Calculated properties

We ran r2SCAN meta-GGA on Al3Ti6C2N (space group Cm) ((010)-plane biaxial strain: -2.4%) and found that its wavenumber of the lowest-lying optical phonon at the Brillouin zone centre (negative if imaginary) is 181.4 cm^-1. We ran r2SCAN meta-GGA on GaZnRh2 (space group P4/mmm) and found that its wavenumber of the lowest-lying optical phonon at the Brillouin zone centre (negative if imaginary) is 128.2 cm^-1. When Tl2PdBr6 (space group Fm-3m) is calculated with DFT (PBEsol), the wavenumber of the lowest-lying optical phonon at the Brillouin zone centre (negative if imaginary) is -29.35 cm^-1. When SnZnSb2 (space group I-42d) ((110)-plane biaxial strain: +0.75%) is calculated with SevenNet-0+D3(BJ) (machine-learned potential), the wavenumber of the lowest-lying optical phonon at the Brillouin zone centre (negative if imaginary) is 37.94 cm^-1. We ran PET-OMAD-S+D3(BJ) (machine-learned potential) on Ga6Se5S (space group P3m1) (+2.4% strain along [1-100], no Poisson relaxation) and found that its wavenumber of the lowest-lying optical phonon at the Brillouin zone centre (negative if imaginary) is 19.70 cm^-1. We ran SevenNet-l3i5 (machine-learned potential) on Ti4InC2Se (space group P-6m2) and found that its wavenumber of the lowest-lying optical phonon at the Brillouin zone centre (negative if imaginary) is 60.24 cm^-1. When SnLiRbCl6 (space group P312) ((0001)-plane biaxial strain: +0.8%) is calculated with DFT (PBEsol), the wavenumber of the lowest-lying optical phonon at the Brillouin zone centre (negative if imaginary) is 43.53 cm^-1. We ran rVV10 on ordered SnGe0.5Si0.5O3 (space group R3) and found that its wavenumber of the lowest-lying optical phonon at the Brillouin zone centre (negative if imaginary) is 113.2 cm^-1. We ran SevenNet-0 (machine-learned potential) on Sr3In2O6 (space group I4/mmm) and found that its wavenumber of the lowest-lying optical phonon at the Brillouin zone centre (negative if imaginary) is -81.52 cm^-1. We ran SevenNet-0 (machine-learned potential) on Nb2SrBa3O9 (space group P-3m1) ((10-10)-plane biaxial strain: -4.5%) and found that its wavenumber of the lowest-lying optical phonon at the Brillouin zone centre (negative if imaginary) is -107.4 cm^-1. When GaCoBa2 (space group R3m) (+1% axial strain in the [11-20] direction) is calculated with rev-vdW-DF2, the wavenumber of the lowest-lying optical phonon at the Brillouin zone centre (negative if imaginary) is 37.63 cm^-1. When PbSnGe2 (space group Pmc21) is calculated with HSE12, the wavenumber of the lowest-lying optical phonon at the Brillouin zone centre (negative if imaginary) is 31.54 cm^-1. When defect chalcopyrite In2CdTe4 (at 1 GPa) is calculated with r2SCAN meta-GGA, the wavenumber of the lowest-lying optical phonon at the Brillouin zone centre (negative if imaginary) is 46.36 cm^-1, the κ_l,avg (300 K) is 2.732 W/(m·K), the in-plane (⊥ c) lattice thermal conductivity at 300 K is 2.601 W/(m·K), the κ_L along the c axis at 300 K is 2.994 W/(m·K) and the directionally averaged lattice thermal conductivity at 300 K without isotope scattering is 2.764 W/(m·K). When In2CdTe4 (I-4) at ambient pressure is measured, the thermal conductivity is 1.2 W/(m K) (300 K). When InTa3 (space group P4/mmm) is calculated with optB88-vdW, the wavenumber of the lowest-lying optical phonon at the Brillouin zone centre (negative if imaginary) is 104.4 cm^-1. We ran DFT (PBEsol) on AlMn2Mo (space group Fm-3m) and found that its wavenumber of the lowest-lying optical phonon at the Brillouin zone centre (negative if imaginary) is 195.6 cm^-1. When GaCo (space group P213) is calculated with r2SCAN meta-GGA, the wavenumber of the lowest-lying optical phonon at the Brillouin zone centre (negative if imaginary) is -333.0 cm^-1. We ran DFT (PBEsol) on PdSr2H4 (space group I4/mmm) and found that its wavenumber of the lowest-lying optical phonon at the Brillouin zone centre (negative if imaginary) is 93.12 cm^-1. When IrLiS2 (space group P-3m1) is calculated with GAM, the wavenumber of the lowest-lying optical phonon at the Brillouin zone centre (negative if imaginary) is 133.1 cm^-1, the relative permittivity ε_r (electronic contribution, averaged over directions) is 10.05 and the n_∞ (orientational average) is 3.170. We ran HSE06 hybrid DFT on Ga2SbTe4 (space group I4/m) and found that its wavenumber of the lowest-lying optical phonon at the Brillouin zone centre (negative if imaginary) is -108.7 cm^-1. We ran r2SCAN meta-GGA on PdCoSi4 (space group P4/mmm) and found that its wavenumber of the lowest-lying optical phonon at the Brillouin zone centre (negative if imaginary) is 148.5 cm^-1. When CuSrSeF (space group P4/nmm) is calculated with DFT (PBEsol), the wavenumber of the lowest-lying optical phonon at the Brillouin zone centre (negative if imaginary) is 48.83 cm^-1. We ran DFT (PBEsol) on CoYH6 (space group R-3m) and found that its wavenumber of the lowest-lying optical phonon at the Brillouin zone centre (negative if imaginary) is 92.72 cm^-1, its relative permittivity ε_r (electronic contribution, averaged over directions) is 9.191, its n_∞ (orientational average) is 3.032 and its double refraction (n_e − n_o) is 0.124. We ran non-SCC DFTB (tight binding) on BN (space group F-43m) (+2.4% axial strain in the [001] direction) and found that its wavenumber of the lowest-lying optical phonon at the Brillouin zone centre (negative if imaginary) is 807.7 cm^-1. We ran PET-OMat-S+D3(BJ) (machine-learned potential) on CdO (space group R3m) (+1% axial strain in the [0001] direction) and found that its wavenumber of the lowest-lying optical phonon at the Brillouin zone centre (negative if imaginary) is 49.80 cm^-1.